Calculated properties

compound & space group & case & theory & result & measured \\
\hline
Zr3TaIn2C2 & P3m1 & - & SevenNet-l3i5 (machine-learned potential) & enthalpy of formation -0.65 eV/atom & - \\
V5Ru6Zn & Cmmm & - & r²SCAN + SOC & spin magnetization 0.16 T & - \\
Na2YPuO4 & P2/m & - & r²SCAN+U & magnetic moment per atom 0.00 μB/atom & - \\
Ca2ZrTiO6 & P21/c & conduction electrons & r²SCAN + SOC & thermopower at 600 K for a doping level of 1e+18 cm⁻³ -746 uV/K; thermopower at 600 K for a doping level of 1e+19 cm⁻³ -548 uV/K; thermopower at 600 K for a doping level of 1e+20 cm⁻³ -354 uV/K; thermopower at 600 K for a doping level of 1e+21 cm⁻³ -172 uV/K & - \\
C49 TiGe2 & - & - & r²SCAN & elastic stiffness C44 84.2 GPa; elastic stiffness C55 101 GPa; elastic stiffness C66 71.9 GPa & - \\
PtTe2 & P63mc & - & r²SCAN+rVV10 & shear elastic modulus 22.9 GPa; modulus of elasticity 59.3 GPa; transverse contraction ratio 0.29; ρ_calc 9.45 g/cm³; bulk modulus B 37.9 GPa; elastic anisotropy index Aᵁ 2.2 & PtTe2 (moncheite, P-3m1): density 10.16 g/cm³ \\
La3AlTiS7 & P63 & neutral Ti vacancy, Ti-rich & r²SCAN & defect formation energy 1.24 eV & - \\
SrPb5S6 & C2/m & - & r²SCAN+rVV10 shifted to the HSE06 gap & long-wavelength refractive index 3.27; ε_inf 10.7; refractive index at 589 nm 4.04; birefringence in the long-wavelength limit 0.025; birefringence Δn at 589 nm 0.102; absorption threshold for vertical transitions at α = 1 μm⁻¹ 1.70 eV & - \\
TiIrSn & Cm & Sn-119 Mossbauer data & r²SCAN & average isomer shift relative to CaSnO3 or SnO2 1.51 mm/s & - \\
Mg6Rh5Pt & Immm & - & r²SCAN & interband part of Im ε(ω) at a photon energy of 0.5 eV 38; interband part of Im ε(ω) at a photon energy of 0.75 eV 22; interband part of Im ε(ω) at a photon energy of 1 eV 14; interband part of Im ε(ω) at a photon energy of 1.25 eV 9.6; interband part of Im ε(ω) at a photon energy of 1.5 eV 10; interband part of Im ε(ω) at a photon energy of 2 eV 13 & - \\
ordered BaSe0.5S0.5 & R-3m & point defect Se_S, under the most favorable growth conditions for the defect & r²SCAN+rVV10 with HSE06 band edges & ΔEf(q = +1) with the Fermi energy at the VBM 0.15 eV; ΔEf(q = 0) with the Fermi energy at the VBM 0.19 eV & - \\
SrMg2Pt3 & P6/mmm & - & r²SCAN & interband part of Im ε(ω) at a photon energy of 0.5 eV 21; interband part of Im ε(ω) at a photon energy of 0.75 eV 25; interband part of Im ε(ω) at a photon energy of 1 eV 36; interband part of Im ε(ω) at a photon energy of 1.25 eV 21; interband part of Im ε(ω) at a photon energy of 1.5 eV 14; interband part of Im ε(ω) at a photon energy of 2 eV 14 & - \\
Sc2Hf2Zr & Cmcm & - & r²SCAN & closest Hf–Hf contact distance 3.15 Å; Hf–Zr nearest-neighbor distance 3.16 Å; closest Sc–Sc contact distance 3.18 Å & - \\
FeSbO4 & I41md & - & HSE & magnetic moment per atom 0.00 μB/atom & - \\
SrAc2HfO6 & R3 & - & r²SCAN & electron effective mass for density of states calculations 0.41 m0; effective density of states in the conduction band at 300 K 6.5e+18 cm^-3; energy difference between the first and second conduction bands 1.26 eV; effective mass (holes) 3.5 m0; valence-band density-of-states effective mass 10 m0; effective density of states in the valence band at 300 K 8.1e+20 cm^-3 & - \\
α-BaZn2As2 & Pnma & on the r2SCAN structure & HSE06 with spin-orbit coupling & computed band gap 0.71 eV & BaZn2As2 (tetragonal ThCr2Si2-type (beta), I4/mmm): band gap 0.23 eV (ceramic, four-probe dc conductivity) \\